DFT results

HgLi2O2 in I4/mmm, No. 139 by HSE06 → calculated band gap 2.16 eV
CSZr2 MAX phase in P63/mmc, No. 194, (10-10)-plane biaxial strain: +3% by HSE03 → calculated band gap 0.00 eV [lab value: unstrained CSZr2 (211 MAX phase, hexagonal, P63/mmc): band gap = 0 eV (metallic, no gap)]
Ga2Ge2Sr in Pnma, No. 62 by r2SCAN → calculated band gap 0.00 eV
Ag2F4O2Ru in C2/m, No. 12, (010)-plane biaxial strain: -3% by TPSSh → calculated band gap 1.59 eV
F6HgSi in R-3, No. 148 by HSE06 → calculated band gap 5.28 eV
RbLiNpCl5 in C2/c by HSE06 → calculated band gap 3.86 eV
LiVS2 in P63/mmc by HSE06 → calculated band gap 1.50 eV
BaBi2Ta2O9 in I4/mmm by HSE06 → calculated band gap 3.53 eV